{"compound": "K4RbI5", "space_group": "I4/mmm, tetragonal", "method": "r2SCAN+rVV10", "ab-plane hole mass [mₑ]": 2.5, "m*h,∥c [mₑ]": 3.7}
{"compound": "GaLiCl3", "space_group": "Pnma, orthorhombic", "method": "DFT-r2SCAN", "incompressibility [GPa]": 21}
{"compound": "Rh5Ta2Hf", "space_group": "Pbam, orthorhombic", "method": "DFT-r2SCAN", "modulus of the tantalum nuclear quadrupole coupling e²Qq/h [MHz]": 328, "highest Ta NQR frequency [MHz]": 68.5}
{"compound": "Si3GeSn2", "space_group": "P3m1, trigonal", "system": "under biaxial strain of -1% in the (0001) plane", "method": "mBEEF", "D(E) averaged from about 0.4 eV below to about 0.4 eV above EF [states/eV per atom]": 0.152}
{"compound": "Cd3MgS3Se", "space_group": "P1, triclinic", "system": "Cu(Cd) (next to 3 S and 1 Se), site fraction 1/12", "method": "DFT-HSE06", "cell length a [Å]": 4.172, "b-axis length [Å]": 7.086, "length of lattice vector c [Å]": 7.224, "average distance from the dopant site to its 4 nearest neighbors [Å]": 2.360, "lattice volume change on a per-atom basis [%]": -2.018}
{"compound": "EuPaO4", "space_group": "R-3m", "method": "DFT-r2SCAN", "m*_DOS (electrons) [mₑ]": 5.1, "CB effective density of states at 300 K [cm⁻³]": 2.9e+20, "spacing of the two lowest conduction bands in the spin channel of the CBM [eV]": 2.61, "ΔE from CBM to opposite-spin CBM [eV]": 2.35, "effective hole mass [mₑ]": 8.2, "hole density-of-states effective mass [mₑ]": 9.5}
{"compound": "monoclinic Al13Fe4", "method": "DFT-r2SCAN", "net spin moment [μ_B/atom]": 0.00}
{"compound": "IrIn2O6", "space_group": "Pnnm, orthorhombic", "method": "DFT-r2SCAN", "max. atomic-sphere spin moment ms [Bohr magnetons]": 1.05, "ΔE (lowest non-altermagnetic order minus lowest altermagnetic order) [meV per magnetic atom]": -73}
{"compound": "In12NiLa4", "space_group": "Im-3m, cubic", "method": "DFT-r2SCAN", "DOS at EF [per eV per atom]": 0.26}
{"compound": "AlMnCaF7", "space_group": "P2/m, monoclinic", "system": "(10-1) surface", "method": "r2SCAN+U", "surface formation energy [J m⁻²]": 0.59}
{"compound": "cubic potassium niobium oxide", "method": "r2SCAN shifted to the HSE06 gap", "direct absorption edge (α = 10 μm⁻¹) [eV]": 3.73, "direct optical absorption coefficient α at λ = 589 nm [per μm]": 0.00, "η_max of an ideal 0.5 μm thick solar cell (direct transitions only) [%]": 0.8}
{"compound": "CaLaAu2As2", "space_group": "P-3m1", "method": "DFT-HSE06", "ΔEf [eV atom⁻¹]": -1.02}
{"compound": "tetragonal CuInSe2(101) grown on tetragonal AgAlSe2(101)", "method": "r2SCAN+rVV10 with HSE06 band edges", "remark": "not checked against measurements", "valence band offset Ev(CuInSe2) − Ev(AgAlSe2) [eV]": 0.75, "conduction band offset Ec(CuInSe2) − Ec(AgAlSe2) [eV]": -0.82}
{"compound": "yttrium sesquiselenide", "space_group": "Fddd, orthorhombic", "system": "(001) surface, terminated by YSe2 over Y2Se2, from the bulk band edges", "method": "DFT-HSE06", "surface ionisation energy [eV]": 5.56}
{"compound": "4H-SnS2", "space_group": "P63mc", "system": "-1% uniaxial strain along [11-20]", "observed": "unstrained SnS2 (P-3m1): refractive index = 2.85 (in the basal plane)", "method": "DFT (LDA)", "strong-absorption edge at α = 10 × 10⁴ cm⁻¹ [eV]": 2.462, "589 nm reflectivity [%]": 30.02, "refractive index at a wavelength of 589 nm": 3.396, "k at 589 nm": 0.294, "refractive index at a wavelength of 193 nm": 2.345, "k at 193 nm": 2.576}
{"compound": "AgScSnS3", "space_group": "Pnma", "method": "DFT-r2SCAN", "ΔEf [eV atom⁻¹]": -1.05}
{"compound": "distrontium nitride", "space_group": "R-3m, rhombohedral", "system": "(01-18) surface", "method": "r2SCAN+rVV10", "surface formation energy [J m⁻²]": 0.69}
{"compound": "Cs4TeS", "space_group": "P4/mmm, tetragonal", "method": "r2SCAN+rVV10", "convex hull distance ΔE_hull [meV per atom]": 34, "energy of cohesion [eV atom⁻¹]": 2.68, "mass per unit volume [g/cm3]": 3.79, "DFT+SOC formation energy [eV atom⁻¹]": -1.233}
{"compound": "BaInSn3", "space_group": "Cmcm", "method": "DFT-r2SCAN", "spectral position of the reflectivity minimum [nm]": 740, "reflectance at the dip [%]": 57}
{"compound": "Nb7O8", "space_group": "Cmmm, orthorhombic", "system": "element: Li", "method": "r2SCANh", "mean binding energy of lithium atoms in the host's interstices [eV]": 0.98, "mean lithium intercalation potential [V]": 0.98, "volume expansion upon Li insertion [%]": 3.0, "decomposition energy after filling with lithium (negative if stable) [meV per atom]": 98, "calculated band gap after filling with lithium [eV]": 0.00}
{"compound": "Al3GaO6", "space_group": "R-3, rhombohedral", "system": "T = 600 K", "method": "DFT-r2SCAN", "κ_lat (a axis) [W/mK]": 8.0, "b-axis lattice thermal conductivity [W/mK]": 8.0, "c-axis lattice thermal conductivity [W/mK]": 8.7}
{"compound": "cubic SrS(100) grown on tetragonal ZnGa2Te4(100)", "method": "r2SCAN+rVV10 with HSE06 band edges", "valence band offset Ev(SrS) − Ev(ZnGa2Te4) [eV]": 0.246, "conduction band offset Ec(SrS) − Ec(ZnGa2Te4) [eV]": 2.12}
{"compound": "TlRb2Cs3Br6", "space_group": "C2/m, monoclinic", "method": "DFT-HSE06", "calculated energy band gap [eV]": 4.66}
{"compound": "NaCl-type magnesium telluride", "system": "under biaxial strain of +1.5% in the (111) plane", "observed": "unstrained MgTe (P63mc): volume = 32.42 Å³/atom (diffraction)", "method": "PET-OMat-S+D3(BJ) (machine-learned potential)", "mean atomic volume [A^3/atom]": 25.9}